First-principles data

Task: estimate the DFT (r2SCAN) result for Li7VN4 (P42/nmc).
Answer: volume 9.1 Å³/atom
In experiments on Li7VN4 (P42/nmc), the volume is 9.29 Å³/atom (diffraction).

Task: estimate the r2SCAN+rVV10 result for TaCu₂PN₄ (I-4).
Answer: volume 10.9 Å³/atom

Q: What does r2SCAN+D4 give for Bi2TeO6 (Cmce)?
A: The volume is 13.3 Å³/atom.

Q: What does TPSS give for NaCl-type potassium hydride?
A: The volume is 23.0 Å³/atom.
When it is measured, the volume is 23.15 Å³/atom (diffraction).